| crystal | symmetry | system | functional | remark | result | lab value |
|---|---|---|---|---|---|---|
| Ga2Zn2Sr | P4/nmm | - | DFT (r2SCAN) | - | formation energy from the elements -0.40 eV atom⁻¹ | - |
| bismuth indate | Pnma | - | GW (G₀W₀@r²SCAN) | - | computed E_gap 3.87 eV | - |
| RbCoSe2O8 | P-1 | - | r²SCAN+U | - | nearest-neighbour bond length d(Se–O) 1.62 angstrom; nearest-neighbour bond length d(Co–O) 1.96 angstrom; nearest-neighbour bond length d(Rb–O) 3.02 angstrom | - |
| tetratitanium heptoxide | C2/m | - | DFT (r2SCAN) | - | volume per atom 10.9 Å³/atom | Ti4O7 (P-1): volume 10.59 Å³/atom (diffraction) |
| potassium vanadyl phosphate | P212121 | - | r²SCAN+U | - | convex hull distance ΔE_hull 26 meV atom⁻¹; mass per unit volume 2.85 g/cc | - |
| Be2KCsCl6 | C2/c | - | r²SCAN+rVV10 | - | n(Cs 5p) per atom summed over filled states 6.0; mean energy of the filled cesium 5p states measured from the valence band edge -5.72 eV; n(K 3p) per atom summed over filled states 6.0; mean energy of the filled potassium 3p states measured from the valence band edge -11.09 eV; n(Cl 3p) per atom summed over filled states 5.5; mean energy of the filled chlorine 3p states measured from the valence band edge -1.27 eV | - |
| barium tungstate-II | - | - | hybrid DFT (HSE06) | - | formation energy from the elements -2.64 eV atom⁻¹ | BaWO4 (I41/a): formation enthalpy -402 kcal/mol (298 K) |
| Al2SrSiO3N2 | P212121 | - | r²SCANh | - | electronic part of the relative permittivity (ε_el) 3.20; frequency of the lowest-lying optic mode at the zone centre 79 cm⁻¹; top of the phonon spectrum at Γ with the LO–TO correction applied 1049 cm⁻¹ | - |
| bismuth oxyselenide | I4/mmm | point defect V_Se | DD-RSH-CAM | further charges may be stable | (2+/+) charge transition level above the VBM 1.03 eV; (2+/+) charge transition level below the CBM 0.00 eV; (+/0) charge transition level above the VBM 1.03 eV; (+/0) charge transition level below the CBM 0.00 eV | - |
| W2Zn2SrBa3O12 | R3m | hole transport | r²SCAN+SOC | - | Seebeck coefficient at 900 K and a carrier concentration of 1e+18 cm⁻³ 829 μV K⁻¹; Seebeck coefficient at 900 K and a carrier concentration of 1e+19 cm⁻³ 631 μV K⁻¹; Seebeck coefficient at 900 K and a carrier concentration of 1e+20 cm⁻³ 433 μV K⁻¹; Seebeck coefficient at 900 K and a carrier concentration of 1e+21 cm⁻³ 236 μV K⁻¹ | - |
| Sn4Co2La3 | C2/m | - | DFT (r2SCAN) | - | N(E_F) including spin-orbit coupling 0.51 per eV per atom | - |
| NiSr3O5 | Immm | - | r²SCAN+U | - | volume per atom 13.8 Å³/atom | - |
| C8H16CdCl4N6 | P-1 | - | r²SCAN+rVV10 | - | volume per atom 10.0 Å³/atom | - |
| Co2CuLa3O9 | P-3c1 | - | r²SCAN+U | - | Pugh's ratio B/G 2.54; longitudinal sound velocity 6.06 km/s; shear sound velocity 3.08 km/s; Debye velocity 3.45 km/s; Debye temperature 454 K; amorphous limit of the lattice thermal conductivity 1.3 W/mK | - |
| Cr2KCs3O8 | P-3m1 | - | DFT (r2SCAN) | - | mean Cs Bader volume 35.1 Å³; mean K Bader volume 18.7 Å³; mean Cr Bader volume 7.2 Å³; mean O Bader volume 18.3 Å³ | - |
| Zn5Na | P6/mmm | - | DFT (r2SCAN) | - | electric field gradient (EFG) V_zz at sodium nuclei 0.36 ×10²¹ V/m²; asymmetry parameter of the electric field gradient at Na 0.00; absolute value of eQV_zz/h at the sodium nucleus 0.911 MHz; maximum sodium nuclear quadrupole resonance (NQR) frequency 0.456 MHz | - |